Computed values

Experiment gives Rb3Ta(O2)4 (I-42m) a highest zone-centre phonon of 831 cm⁻¹ (powder, room-temperature Raman). According to r2SCAN, Rb3Ta(O2)4 in I-42m (remark: without LO-TO splitting) has a maximum zone-center phonon frequency (no LO-TO splitting) of 901 1/cm.
At the r2SCAN level, Hg2CdSe3 in Imm2 shows a modulus of elasticity in shear of 14 GPa and a Young's modulus E of 39 GPa.